First-principles data

Q: What does HSE give for HfZrMoN3 (P-6m2) (remark: doubtful: it includes the strain energy of another functional's geometry)?
A: The formation energy per atom is -1.11 eV/atom.

Task: estimate the GGA-PBEsol result for FeCoSnSi3 (C2).
Answer: K0 171 GPa

Task: estimate the r²SCAN result for Ag₂AuF₆ (C2/c, monoclinic).
Answer: density 6.15 g/cm^3

Task: estimate the v2-sregTM result for Ag2BrCl3 (Pm).
Answer: N(E) within ~0.4 eV of EF 0.655 states/eV per atom

Task: estimate the r2SCAN+SOC result for hole carriers in In₂O₃ (Pnma, orthorhombic) (remark: The undoped crystal's own electrons and holes change the coefficient by 10 μV/K or more up to 10¹⁸ per cm³ at 600 K and up to 10¹⁹ at 900 K, and the second set's often at heavier doping and lower temperature too. Those values, of which some even have their sign reversed, hang on the gap, and on giving electrons and holes the same relaxation time. r2SCAN usually makes a gap too narrow. HSE06 gives these bands a gap of 1.68 eV).
Answer: Seebeck coefficient at 600 K and a carrier concentration of 1e+18 cm⁻³ 806 μV/K, Seebeck coefficient at 600 K and a carrier concentration of 1e+19 cm⁻³ 619 μV/K, Seebeck coefficient at 600 K and a carrier concentration of 1e+20 cm⁻³ 421 μV/K and Seebeck coefficient at 600 K and a carrier concentration of 1e+21 cm⁻³ 230 μV/K

Q: What does r²SCAN give for CaCrO₃ (C2/c, monoclinic)?
A: The average on-site plus induced spin moment μs per Cr is 1.89 μ_B.

Q: What does PBE0 give for interstitial O next to interstitial O in beta-Si3N4 (P63/m) (remark: O_i–O_i can rearrange into a lower defect)?
A: The (0/−) CTL above the VBM is 2.35 eV and the (−/2−) CTL above the VBM is 2.89 eV.

Task: estimate the r2SCAN+U result for K4NaNi3F12 (Im-3m).
Answer: average volume of potassium atoms by Bader partitioning 17.7 Å3, average volume of sodium atoms by Bader partitioning 7.0 Å3, average volume of nickel atoms by Bader partitioning 8.1 Å3 and average volume of fluorine atoms by Bader partitioning 13.5 Å3

Q: What does HSE06+D3 give for 1T-GeS₂ (P-3m1, trigonal)?
A: The volume is 20.0 Å³ per atom.
When GeS2 (I-42d) is measured, the volume is 22.88 Å³/atom (diffraction).

Q: What does r²SCAN give for SrCa₅Ga₆ (Cmmm, orthorhombic)?
A: The L* is 83, the a* value is 6, the CIELAB yellow-blue coordinate b* is 9 and the chroma C* is 11.

Task: estimate the rVV10 result for Rb2InBiBr4Cl2 (P1) (remark: doubtful: it includes the strain energy of another functional's geometry).
Answer: formation energy per atom -1.46 eV/atom

Task: estimate the TPSS result for HfSi3S8 (C2/m).
Answer: me* 0.39 m₀